Computed values

Heusler InAg$_2$Tm was studied in GGA-PBE, where its K$_0$ equals 80 GPa.
Ca$_2$NCl (calcium nitride chloride) (R$\bar{3}$m, No. 166) was studied in PET-OMAD-S (machine-learned potential), where its K$_0$ equals 62 GPa.
ordered Si$_{0.5}$Sn$_{0.5}$ (Imm2, No. 44) was studied in PET-OMAD-S (machine-learned potential), where its K$_0$ equals 53 GPa.
Within PET-OMAD-S (machine-learned potential), Ba (Im-3m) is found to have a K$_0$ of 7 GPa. Measurements on it find a bulk modulus of 10.5 GPa (isothermal).
BeZnNa$_2$F$_6$ (Fm$\bar{3}$m, No. 225) was studied in r2SCAN+U, where its K$_0$ equals 100 GPa.
matlockite-type BaFCl was studied in PET-OMAD-S (machine-learned potential), where its K$_0$ equals 45 GPa. Experimentally, it has a bulk modulus of 44 GPa (single crystal, 298 K, ultrasonic pulse echo and Brillouin scattering).
Te4O11F2 (C2221) was studied in r²SCAN, where its K$_0$ equals 135 GPa.
Rb$_2$UO$_4$ (rubidium uranate) (I4/mmm, No. 139) was studied in r2SCAN+rVV10, where its K$_0$ equals 65 GPa.